Computed values

Task: estimate the r2SCAN+D3(BJ) result for ringwoodite (magnesium orthosilicate).
Answer: computed energy band gap 6.08 eV
Experiment gives Mg2SiO4 (forsterite, Pnma) a band gap of 8.8 eV.

Q: What does DFT-r2SCAN give for Hf2SnSb3 (P-4m2)?
A: The V/N is 23.8 Å^3/atom.

Task: estimate the DFT-r2SCAN result for filled skutterudite PrOs4As12.
Answer: average Pr Bader charge 1.75 e, average Os Bader charge -0.13 e and average As Bader charge -0.10 e

Q: What does DFT-r2SCAN give for the (001) surface of SiC (Pbca)?
A: The surface energy γ is 1.81 J m-2.
Experimentally, SiC (phase not stated) has a mean surface energy of 2.8 J/m² (ceramic).

Task: estimate the DFT-HSE06 result for InS (Pnnm) (+0.5% uniaxial strain along [001]).
Answer: computed energy band gap 2.55 eV
In the lab, unstrained InS (Pnnm) shows a band gap of 1.9 eV (single crystal, 300 K, optical measurements).

Task: estimate the r2SCAN+SOC result for TaNbSi3C5 (No. 156) (at 3 GPa) (remark: doubtful: the average over energy may be far from the value at the Fermi level itself, and can even change the other way).
Answer: density of states within about 0.2 eV of the Fermi energy 0.311 states/eV per atom

Q: What does DFT-r2SCAN give for Cs2SrThO4 (No. 10)?
A: The distance to the convex hull is 0.0 meV atom⁻¹, the atomisation energy per atom is 5.33 eV/atom, the mass density is 6.42 g/cm3 and the formation energy with SOC is -2.775 eV/atom.

Task: estimate the DFT-r2SCAN result for Hf3Fe4Ge2Si2 (No. 71).
Answer: density of states at the Fermi energy including spin-orbit interaction 0.50 per eV per atom

Q: What does DFT-r2SCAN give for Y2AgAu3 (No. 99)?
A: The product of resistivity and electron mean free path along the least favourable axis is 19.0 ×10⁻¹⁶ Ω m².

Task: estimate the r2SCAN+rVV10 with HSE06 band edges result for a copper-site vacancy (VCu) in SrCuSb (No. 194) (remark: Its formation energy is below zero at every Fermi level, so either the crystal takes up this defect in bulk, or a competing phase that would limit it isn't listed).
Answer: acceptor ionization energy (0/-1) 0.01 eV and E_CBM - E(0/-1) 0.40 eV

Q: What does DFT-r2SCAN give for Ti2Pd5Cu (No. 139)?
A: The maximum spin moment within an atomic sphere is 0.56 Bohr magnetons, the average spin splitting within 1 eV below the valence band maximum is 0.068 eV, the mean spin-splitting energy over the first 1 eV of the unoccupied bands is 0.056 eV, the maximum spin polarisation of the current is 18 % and the ΔE (lowest non-altermagnetic order minus lowest altermagnetic order) is 2.7 meV per magnetic atom.

Q: What does r2SCAN+rVV10 give for BaSr2SnSe4 (No. 74)?
A: The bulk/shear modulus ratio is 1.76, the vl is 4.06 km/s, the sound velocity vT (shear mode) is 2.31 km/s, the Debye sound velocity vD is 2.57 km/s, the θD is 243 K and the minimum phonon thermal conductivity is 0.49 W m-1 K-1.

Q: What does r2SCAN+rVV10 give for RbScSiSe4 (No. 11)?
A: The hole effective mass along [010] is 0.37 m_0, the effective hole mass along a direction tilted 6° from the normal to the b–c plane is 8.6 m_0 and the hole effective mass at 6° from the c axis is 13 m_0.

Task: estimate the r2SCAN+rVV10 result for K2SrPaSe4 (No. 10).
Answer: distance to the convex hull 9 meV atom⁻¹, atomisation energy per atom 4.52 eV/atom, mass density 4.76 g/cm3 and formation energy with SOC -1.832 eV/atom

Q: What does DFT-r2SCAN give for ScInO3(0001) (No. 148) (In termination above 3 O)?
A: The outward displacement of the outermost In atoms relative to the slab centre is -0.70 Å.

Q: What does r2SCAN+rVV10 give for UHBr2 (P63/mmc)?
A: The mh* (ab plane) is 8.1 m_0.

Task: estimate the DFT-r2SCAN result for Ba2Ce2O5 (No. 55) (remark: the magnetic order is undecided).
Answer: maximum local magnetic moment 0.69 Bohr magnetons and spontaneous magnetization 0.00 T

Task: estimate the DFT-r2SCAN result for CaPtP2O7 (No. 74).
Answer: mean longitudinal optical phonon energy 45 meV

Q: What does DFT (LDA) give for ordered Al0.25Ga0.75OF (No. 156)?
A: The computed minimum direct band gap is 3.044 eV.

Task: estimate the r2SCAN+rVV10 result for TaPdTe5 (No. 63).
Answer: intraband plasma frequency 3.43 eV, root mean square (RMS) electron velocity on the Fermi surface 7.48 ×10⁵ m/s, interconnect figure of merit ρλ 33.1 ×10⁻¹⁶ Ω m², lowest plasma frequency ωp 0.92 eV, Drude plasma energy (maximum over directions) 4.50 eV and ρλ along the most favorable axis 21.2 ×10⁻¹⁶ Ω m²

Q: What does WC give for LaInS2 (No. 166)?
A: The lowest zone-centre optic mode frequency (negative when imaginary) is 57.32 cm⁻¹.

Task: estimate the DFT-r2SCAN result for Ba2ZnGeSi2 (No. 69).
Answer: mass density 4.93 g/cm3, atomisation energy per atom 3.66 eV/atom and D(EF) 0.467 per eV per atom

Q: What does r2SCAN with HSE06 band edges give for tin replacing bismuth (SnBi) in Bi25GaO39 (No. 1) (at (0.25, 0.07, 0.58), Wyckoff 1a)?
A: The E(+1/-1) - E_VBM is 1.75 eV and the E_CBM - E(+1/-1) is 1.67 eV.

Q: What does DFT-HSE06 give for the (111) surface of BaS3 (P21212) (ending in S over Ba, from the bulk band edges)?
A: The surface ionization energy is 5.14 eV.

Q: What does r2SCAN+rVV10 give for RbK2Bi2InS6 (No. 164)?
A: The enthalpy of formation is -1.00 eV/atom.

Task: estimate the r2SCAN+rVV10 result for a film of Al(100) (Fm-3m) on FeGa3(001) (P4_2/mnm).
Answer: shortest interatomic distance across the interface 2.41 Å and dipole-induced potential shift at the interface -0.0410 eV

Task: estimate the r2SCAN+U shifted to the HSE06 gap result for CrP4O11 (No. 14).
Answer: photon energy hν at the 1 per micron onset of direct absorption 4.01 eV, computed energy difference ΔE (absorption onset minus band gap) 0.03 eV, photon energy hν at the 10 per micron onset of direct absorption 8.65 eV, direct absorption coefficient at 589 nm 0.00 per μm and ideal solar cell efficiency for a 0.5 μm thick absorber with direct absorption only 0.0 %

Q: What does r2SCAN shifted to the HSE06 gap give for Ga3Sn5F19 (I4cm)?
A: The photon energy hν at the 1 per micron onset of direct absorption is 5.34 eV, the computed energy difference ΔE (absorption onset minus band gap) is 0.26 eV, the photon energy hν at the 10 per micron onset of direct absorption is 5.75 eV, the direct absorption coefficient at 589 nm is 0.00 per μm and the ideal solar cell efficiency for a 0.5 μm thick absorber with direct absorption only is 0.0 %.

Task: estimate the r2SCAN+rVV10 result for Np2BrCl8 (No. 12).
Answer: site-projected magnetic moment of Np 2.53 Bohr magnetons and site-projected magnetic moment of Br -0.08 Bohr magnetons

Q: What does DFT-r2SCAN give for La2Ni5Si3 (No. 72)?
A: The ε2 at 0.5 eV excluding the intraband (Drude) term is 119, the ε2 at 0.75 eV excluding the intraband (Drude) term is 59, the ε2 at 1 eV excluding the intraband (Drude) term is 32, the ε2 at 1.25 eV excluding the intraband (Drude) term is 23, the ε2 at 1.5 eV excluding the intraband (Drude) term is 19 and the ε2 at 2 eV excluding the intraband (Drude) term is 14.

Task: estimate the DFT-r2SCAN result for BiTi4S8 (No. 5).
Answer: CBM effective mass 1.40 m_0

Task: estimate the r2SCAN+rVV10 result for K4Ac3NpTe8 (No. 166).
Answer: site-projected magnetic moment of Np 3.87 Bohr magnetons